DFT results

With PBEsol, we obtain for Zr2CoSi2 (C2/m) ([100] axis strained uniaxially by -2%) (remark: without LO-TO splitting) a highest optical phonon frequency at Γ of 429 cm-1.

With MACE-MPA-0 (machine-learned potential), we obtain for CuNiSb (F-43m) (remark: without LO-TO splitting) a highest optical phonon frequency at Γ of 198 cm-1.

Calculations on Sb4S3 (R-3m) with r2SCAN+rVV10 (remark: has imaginary modes; without LO-TO splitting) yield a highest optical phonon frequency at Γ of 267 cm-1.

With HSE06, we obtain for Y2PdAg (Fm-3m) (remark: without LO-TO splitting) a highest optical phonon frequency at Γ of 165 cm-1.

Calculations on hexagonal close-packed palladium with GFN1-xTB (tight binding) (remark: without LO-TO splitting) yield a highest optical phonon frequency at Γ of 183 cm-1.

With r2SCAN, we obtain for ordered CdSnAs0.5P1.5 (C2) (remark: without LO-TO splitting) a highest optical phonon frequency at Γ of 337 cm-1.

With vdW-DF2, we obtain for Heusler MnIr2Al (Fm-3m) (remark: without LO-TO splitting) a highest optical phonon frequency at Γ of 270 cm-1.

With r2SCAN, we obtain for TiTaWAl (F-43m) (remark: without LO-TO splitting) a highest optical phonon frequency at Γ of 327 cm-1.

With PBEsol, we obtain for Na2ThSnS4 (P2/m) (remark: without LO-TO splitting) a highest optical phonon frequency at Γ of 288 cm-1.

With MACE-MPA-0 (machine-learned potential), we obtain for TaNi5 (Cmmm) (remark: without LO-TO splitting) a highest optical phonon frequency at Γ of 248 cm-1.

Calculations on BaCa2Al (Cmcm) with PBEsol (remark: without LO-TO splitting) yield a highest optical phonon frequency at Γ of 200 cm-1.

Calculations on KRb2CuO2 (I4/mmm) with SOGGA (remark: without LO-TO splitting) yield a highest optical phonon frequency at Γ of 622 cm-1.

With r2SCAN+D3(BJ), we obtain for ε-indium monoselenide (P-6m2) ([11-20] axis strained uniaxially by +1.5%) (remark: without LO-TO splitting) a highest optical phonon frequency at Γ of 227 cm-1. In the lab, unstrained InSe (P-6m2) shows a highest zone-centre phonon of 226 cm⁻¹ (Raman scattering).

With PET-OMAD-S (machine-learned potential), we obtain for MgHg2Zn3Se6 (Cm) (remark: without LO-TO splitting) a highest optical phonon frequency at Γ of 296 cm-1.

Calculations on WCo2 (Fd-3m) (with the lattice vectors of TaCo2) with r2SCAN (remark: without LO-TO splitting) yield a highest optical phonon frequency at Γ of 354 cm-1.

With r2SCAN+rVV10, we obtain for SrHfTe3 (C2/m) (remark: without LO-TO splitting) a highest optical phonon frequency at Γ of 167 cm-1.

With r2SCAN+rVV10, we obtain for Rb2HgSnTe4 (I-42m) (remark: without LO-TO splitting) a highest optical phonon frequency at Γ of 189 cm-1.

With PET-OMat-S (machine-learned potential), we obtain for Sc4HfPd5 (P4/mmm) (remark: without LO-TO splitting) a highest optical phonon frequency at Γ of 241 cm-1.

Calculations on K2ZnSiSe4 (Fddd) with r2SCAN+rVV10 (remark: without LO-TO splitting) yield a highest optical phonon frequency at Γ of 434 cm-1.

With r2SCAN, we obtain for Mo2O4(P2O7) (Pnma) (remark: without LO-TO splitting) a highest optical phonon frequency at Γ of 1276 cm-1.

Calculations on BaPdCr2O8 (P-3) with r2SCAN (remark: without LO-TO splitting) yield a highest optical phonon frequency at Γ of 952 cm-1.

Calculations on AlSiO3 (P-31m) with r2SCAN (remark: without LO-TO splitting) yield a highest optical phonon frequency at Γ of 936 cm-1.

With PBEsol, we obtain for PtPd2Mg (P4/mmm) (remark: without LO-TO splitting) a highest optical phonon frequency at Γ of 274 cm-1.

With PBEsol, we obtain for Mn2Sn (P4/nmm) (remark: doubtful; without LO-TO splitting) a highest optical phonon frequency at Γ of 256 cm-1.